* MnP-type FeAs (Pnma): PBEsol+DMFT (remark: not the ground state) electronic heat capacity coefficient 12.774 mJ/(mol K²)
* Sr2PtAuP2 (P-6m2): DFT-r2SCAN distance to the convex hull 11 meV per atom, E$_{coh}$ 4.39 eV atom⁻¹, electronic density of states at the Fermi level N(E$_{F}$) 0.19 per eV per atom, bare electronic specific heat coefficient γ 2.64 mJ/(mol K²), ρ$_{calc}$ 7.72 g cm⁻³, formation energy with SOC -1.141 eV atom⁻¹
* tetragonal La$_{2}$Mg$_{2}$Co (P4/mmm): DFT-r2SCAN distance to the convex hull 89 meV per atom, E$_{coh}$ 3.23 eV atom⁻¹, electronic density of states at the Fermi level N(E$_{F}$) 0.77 per eV per atom, bare electronic specific heat coefficient γ 9.05 mJ/(mol K²), ρ$_{calc}$ 4.55 g cm⁻³
* tetragonal Ti$_{3}$Ni$_{2}$Ga (P4/mmm): PBEsol+DMFT electronic heat capacity coefficient 19.722 mJ/(mol K²)
* B1 TbTe: r²SCAN+rVV10 (remark: 4f levels left out) distance to the convex hull 33 meV per atom, electronic density of states at the Fermi level N(E$_{F}$) 0.53 per eV per atom, bare electronic specific heat coefficient γ 2.50 mJ/(mol K²), ρ$_{calc}$ 8.24 g cm⁻³, formation energy with SOC -1.560 eV atom⁻¹ [expt.: formation enthalpy -340 kJ/mol (powder, 298 K, EMF of concentration cells)]
* rhombohedral MgAuAl$_{4}$Ge$_{2}$ (R$\bar{3}$m): DFT-r2SCAN distance to the convex hull 0.0 meV per atom, E$_{coh}$ 3.67 eV atom⁻¹, electronic density of states at the Fermi level N(E$_{F}$) 0.14 per eV per atom, bare electronic specific heat coefficient γ 2.64 mJ/(mol K²), ρ$_{calc}$ 5.14 g cm⁻³, formation energy with SOC -0.284 eV atom⁻¹
* tetragonal SrGa$_{2}$Br$_{6}$ (P4$_{2}$/m): a learned potential, harmonic, at constant volume, without any electrons' part, on a structure that the potential relaxed and DFT didn't harmonic heat capacity at 298 K by a learned potential 216.0 J/(mol K)
* rhombohedral Sc$_{5}$SeS$_{4}$ (R$\bar{3}$m): DFT-r2SCAN distance to the convex hull 33 meV per atom, E$_{coh}$ 5.50 eV atom⁻¹, electronic density of states at the Fermi level N(E$_{F}$) 0.59 per eV per atom, bare electronic specific heat coefficient γ 13.9 mJ/(mol K²), ρ$_{calc}$ 3.94 g cm⁻³
* rhombohedral SrPdInGa (R3m): DFT-r2SCAN distance to the convex hull 92 meV per atom, E$_{coh}$ 3.41 eV atom⁻¹, electronic density of states at the Fermi level N(E$_{F}$) 0.54 per eV per atom, bare electronic specific heat coefficient γ 5.12 mJ/(mol K²), ρ$_{calc}$ 6.32 g cm⁻³
* hexagonal CoIn (P6/mmm): PBEsol+DMFT electronic heat capacity coefficient 33.74 mJ/(mol K²)
* monoclinic Y$_{2}$(CN$_{2}$)$_{3}$ (C2/m): DFT-r2SCAN C$_{V}$ at 50 K 22 J/(mol K), C$_{V}$ at 100 K 75 J/(mol K), C$_{V}$ at 200 K 143 J/(mol K), C$_{V}$ at 298 K 178 J/(mol K), C$_{V}$ at 600 K 226 J/(mol K), C$_{V}$ at 1000 K 250 J/(mol K)
* tetragonal CrPd$_{3}$ (I4/mmm): DFT-r2SCAN distance to the convex hull 15 meV per atom, E$_{coh}$ 4.09 eV atom⁻¹, electronic density of states at the Fermi level N(E$_{F}$) 1.02 per eV per atom, bare electronic specific heat coefficient γ 9.64 mJ/(mol K²), ρ$_{calc}$ 10.45 g cm⁻³
* KAu5 (P6/mmm): DFT-r2SCAN distance to the convex hull 0.0 meV per atom, E$_{coh}$ 3.24 eV atom⁻¹, electronic density of states at the Fermi level N(E$_{F}$) 0.22 per eV per atom, bare electronic specific heat coefficient γ 3.12 mJ/(mol K²), ρ$_{calc}$ 13.25 g cm⁻³, formation energy with SOC -0.244 eV atom⁻¹
* Ag$_{3}$Sn in which Au and Sb respectively replace 4 of 18 Ag and 1 of 6 Sn atoms: DFT-r2SCAN relative volume of formation -5.58 %, energy of formation ΔE$_{f}$ -0.0288 eV/atom, formation energy relative to competing phases 0.040 eV/atom
* AgCd2AlS4 (I-42m): DFT-r2SCAN C$_{V}$ at 50 K 64.0 J/(mol K), C$_{V}$ at 100 K 111.2 J/(mol K), C$_{V}$ at 200 K 161.6 J/(mol K), C$_{V}$ at 298 K 180.0 J/(mol K), C$_{V}$ at 600 K 194.4 J/(mol K), C$_{V}$ at 1000 K 197.6 J/(mol K)
* tetragonal ScPt$_{5}$Al (P4/mmm): DFT-r2SCAN distance to the convex hull 72 meV per atom, E$_{coh}$ 6.10 eV atom⁻¹, electronic density of states at the Fermi level N(E$_{F}$) 0.58 per eV per atom, bare electronic specific heat coefficient γ 9.66 mJ/(mol K²), ρ$_{calc}$ 15.51 g cm⁻³, formation energy with SOC -0.914 eV atom⁻¹